Simulation summary

With DFT (r2SCAN), we obtain for Ti6GaSb2 [P-62m] a density of states at the Fermi energy of 0.47 per eV per atom.
Calculations on CuMn2O4 [#74] with r2SCAN+U yield a B0 of 164 GPa. Measurements on CuMn2O4 (Fd-3m) find a bulk modulus of 198 GPa.
With DFT (r2SCAN), we obtain for NiAs-type MnAs a largest local moment of 3.73 μB, a saturation magnetization of 1.23 T, a magnitude of the spin polarisation of the Fermi-level density of states of 8 % and an energy by which FM order is favored over the best competing order of 74 meV per magnetic atom. As measured, it has an ordered moment of 2.7 μB (NiAs type, powder, for Mn, 293 K, magnetic form factor extrapolated to zero scattering vector, neutron diffraction) and a saturation magnetisation of 1.09 T (extrapolated to 0 K).
Calculations on Ca2Co2Rh3B4 [#69] with DFT (r2SCAN) yield an absorptive part of the interband relative permittivity at 0.5 eV of 32, an absorptive part of the interband relative permittivity at 0.75 eV of 28, an absorptive part of the interband relative permittivity at 1 eV of 27, an absorptive part of the interband relative permittivity at 1.25 eV of 27, an absorptive part of the interband relative permittivity at 1.5 eV of 25 and an absorptive part of the interband relative permittivity at 2 eV of 17.
Calculations on Fe2Ni3Pt2 [C2/m] with DFT (r2SCAN) yield a saturation magnetization of 1.22 T and a spin polarisation at the Fermi level of -68 %.
Calculations on NaPbErCl6 [#163] with r2SCAN+rVV10 yield an E_f of -2.15 eV per atom.
With DFT (r2SCAN), we obtain for a Cl atom occupying an O lattice site (Cl(O)) (next to 2 Ca and 3 Ti) in CaTi2O4 [#63] (substitution level 1/24) a DOS near EF (about ±0.4 eV) of 0.428 states/eV per atom.
Calculations on a Ti–Al defect pair (Ti(Hf)–Al(Si)) in hafnon (HfSiO4) with DFT (r2SCAN) yield a complex binding energy for Al(Si)^0 + Ti(Hf)^0 ⇌ (Al(Si)–Ti(Hf))^0 (isolated defects minus complex) of 0.16 eV, a complex binding energy for Al(Si)^- + Ti(Hf)^0 ⇌ (Al(Si)–Ti(Hf))^- (isolated defects minus complex) of 0.17 eV, a complex binding energy for Al(Si)^- + Ti(Hf)^- ⇌ (Al(Si)–Ti(Hf))^2- (isolated defects minus complex) of -0.35 eV and a complex binding energy for Al(Si)^- + Ti(Hf)^2- ⇌ (Al(Si)–Ti(Hf))^3- (isolated defects minus complex) of -0.71 eV.
With DFT (r2SCAN), we obtain for Zr8FeGa2 [#12] a total magnetic moment per atom of 0.01 μB/atom.
With DFT (r2SCAN), we obtain for KCoHfS3 [P21/m] a computed minimum direct energy gap of 0.79 eV and a computed band gap including spin-orbit coupling of 0.67 eV.
With DFT (PBEsol), we obtain for a neutral Ta-on-W antisite (Ta(W)) in Ta3W2N5 [#187] (calculated in a cell of 40 atoms) a DOS near EF (about ±0.4 eV) of 0.330 states/eV per atom.
Calculations on SrCeS2F [#129] with DFT (r2SCAN) yield an E_f of -2.91 eV per atom.
With WC, we obtain for Ag2InBS4 [#82] (biaxially strained by +1% in the (001) plane) an atomic volume of 19.7 Å^3/atom.
With DFT (r2SCAN), we obtain for AlPS4 [I-4] an atomic volume of 22.8 Å^3/atom. In experiments on AlPS4 (P222), the volume is 23.99 Å³/atom (diffraction).
Calculations on ordered Na0.5Li0.5GeBr3 [#15] with r2SCAN+SOC yield an energy separation of the spin-split valence bands of 0.00 meV, a spin-splitting parameter α of the valence band of 0.00 eV Å, a spin-splitting energy ΔE (CB) of 0.00 meV and a conduction band spin splitting parameter αc of 0.00 eV Å.
Calculations on AgBS2 [I-42d] (at 600 K) with DFT (r2SCAN) yield a frequency at 50% cumulative lattice thermal conductivity of 66 cm⁻¹ and a frequency at 90% cumulative lattice thermal conductivity of 352 cm⁻¹.
Calculations on Na3VCl6 [#5] with r2SCAN+U+rVV10 yield an electron effective mass along a direction 2° from [10−1] of 9.8 mₑ, a conduction-band effective mass along b of 12 mₑ and an effective electron mass m*e (∥ [101]) of 15 mₑ.
With hybrid DFT (HSE06), we obtain for Ba2TiIrO6 [#225] a computed band gap in one spin channel of 2.97 eV.
With DFT (r2SCAN), we obtain for CuSc6S5 [#12] a partial DOS of Cu 3d states at EF per eV and Cu atom of 0.062, a partial DOS of Sc 3d states at EF per eV and Sc atom of 0.55 and a partial DOS of S 3p states at EF per eV and S atom of 0.055.
Calculations on NaAlUO5 [#15] with DFT (r2SCAN) yield a computed E_gap of 2.29 eV.
Calculations on ordered Ba0.5Sr1.5BiFeO6 [#1] with r2SCAN+U yield a total magnetic moment per atom of 0.00 μB/atom.
With r2SCAN+rVV10, we obtain for GaTaO4 [#1] (remark: doubtful: it includes the strain energy of another functional's geometry) a ΔE relative to the P2/c configuration of 44.52 meV per atom.
Calculations on rutile MgF2 [#136] with DFT (r2SCAN) yield a total magnetic moment per atom of 0.00 μB/atom.
Calculations on C28H26N2Te2 [#2] with r2SCAN+rVV10 yield an average Bader volume per C atom of 10.7 Å^3, an average Bader volume per H atom of 7.0 Å^3, an average Bader volume per N atom of 11.8 Å^3 and an average Bader volume per Te atom of 35.7 Å^3.
Calculations on Ba2Y2Mn4O11 [#65] with r2SCAN+U yield a computed minimum direct energy gap of 1.65 eV.
Calculations on Be2Ga2O5 [#46] with DFT (PBEsol) yield a B0 of 182 GPa.
Calculations on MnFeO4 [P2/c] with hybrid DFT (HSE06) yield a computed band gap in one spin channel of 2.56 eV.
With DFT (r2SCAN), we obtain for TiNiSb [#186] an E_f of -0.51 eV per atom.
With DFT (r2SCAN), we obtain for cubic perovskite RbCaH3 (remark: without LO-TO splitting) a highest optical phonon frequency at Γ of 1125 cm⁻¹.
Calculations on Pt4Al [I4/m] with EAM (force field) yield an elastic stiffness c44 of 75.15 GPa, a Voigt-Reuss-Hill Poisson ratio ν_VRH of 0.389, an aggregate compressional wave velocity VP of 4.327 km/s, a speed of sound (shear waves, polycrystal) of 1.847 km/s and a ΘD (elastic) of 252.0 K.
Calculations on BaMgAgGe2 [#119] with DFT (r2SCAN) yield a free-carrier plasma frequency of 4.00 eV, an RMS Fermi velocity of 7.40 ×10⁵ m/s, a product of resistivity and mean free path of 23.1 ×10⁻¹⁶ Ω m², a minimum plasma frequency of 3.67 eV, a maximum plasma frequency of 4.16 eV and a resistivity scaling figure of merit ρλ for the best axis of 22.2 ×10⁻¹⁶ Ω m².
With PBEsol+SOC, we obtain for HfGeS [#129] a temperature coefficient of resistivity at 300 K of 0.37 % per K, a 77 K resistivity of 2.9 micro-ohm cm, a 300 K resistivity of a 8 nm line along the most conductive of the three axes of 51 micro-ohm cm, an electronic mean free path λ at T = 300 K weighted by contribution to the current of 16 nm, a Drude scattering time τ at 300 K of 24 fs and an electronic thermal conductivity LσT at 300 K (Wiedemann–Franz) of 33 W/(m·K).